Simulation summary

Calculations on orthorhombic Ga4PAsSb2 (space group Pmm2) with HSE06 yield a computed bandgap energy of 0.71 eV.
Calculations on rhombohedral Al3FeYb2 (space group R-3m) with r²SCAN yield a ΔE_f of -0.37 eV/atom.
With r²SCAN, we obtain for tetragonal AgPdSrGe2 (space group I-4m2) a volume of 20.6 Å^3/atom.
Calculations on Ba15SrBi8Al8O48 (space group R3m) with r²SCAN yield a volume of 13.6 Å^3/atom.
Calculations on orthorhombic RuCo3Mn4 (space group Pmmm) with r²SCAN yield a Fermi-level density of states of 0.76 per eV per atom.
With r²SCAN, we obtain for ScTi2 (space group P-62m) a free-carrier plasma frequency of 1.86 eV, an rms Fermi velocity ⟨v_F²⟩^(1/2) of 1.96 ×10⁵ m/s, a ρλ of 30.8 ×10⁻¹⁶ Ω m², an ω_p,min of 1.64 eV, a largest principal plasma frequency of 1.96 eV and a ρλ product along the best axis of 29.7 ×10⁻¹⁶ Ω m².
With HSE06, we obtain for cubic In2CaO4 (space group Fd-3m) (-3.6% biaxial strain in the (001) plane) a computed bandgap energy of 3.56 eV. In experiments on unstrained In2CaO4 (orthorhombic, Pnma), the band gap is 3.88 eV (powder, diffuse reflectance).
With r²SCAN, we obtain for hexagonal GaInTi6 (space group P-6m2) an interband imaginary permittivity ε″ at 3 eV of 15 and an interband imaginary permittivity ε″ at 5 eV of 6.9.
Calculations on Ti3Nb2Mn6Al (space group P-3m1) with r²SCAN yield a shear elastic modulus of 89 GPa and a Young's modulus of 206 GPa.
With r2SCAN+rVV10, we obtain for the NiAl(110) [Pm-3m]/CaMoO4(112) [I41/a] interface a shortest distance across the interface of 1.86 Å and an interface dipole potential of 0.83 eV.
Calculations on RuO2(100) [P42/mnm]/TlAgTe(001) [Pnma] with r2SCAN+rVV10 with HSE06 band edges (remark: this method failed a lab check: a barrier's change between two metals on one substrate) yield a Φ_Bn of 0.77 eV and a Φ_Bp of 0.11 eV.
Calculations on Gd3FeAlS7 (space group P63) with r2SCAN and HSE06 yield a highest polar LO phonon frequency of 497 cm-1.
With r2SCAN+rVV10, we obtain for orthorhombic ErSCl (space group Pmmn) (at 300 K) an a-axis lattice thermal conductivity of a single 100 nm grain of 5.3 W m⁻¹ K⁻¹, a lattice contribution to the thermal conductivity along b within one grain of size 100 nm of 5.0 W m⁻¹ K⁻¹ and a single-grain lattice thermal conductivity κ_l (c axis, 100 nm grain) of 0.58 W m⁻¹ K⁻¹.
Calculations on tetragonal C3Si5 (space group I-42m) with PBEsol yield a volume of 12.4 Å^3/atom.
Calculations on monoclinic NpCe5N6 (space group C2/m) with r²SCAN yield a magnetisation μ_0M of 0.42 T and a degree of spin polarisation at the Fermi energy of 58 %.
With r2SCAN+U, we obtain for triclinic V9NiO15 (space group P-1) a logarithmic volume derivative of the magnetic moment of 0.22 and a hydrostatic bulk modulus of 225 GPa.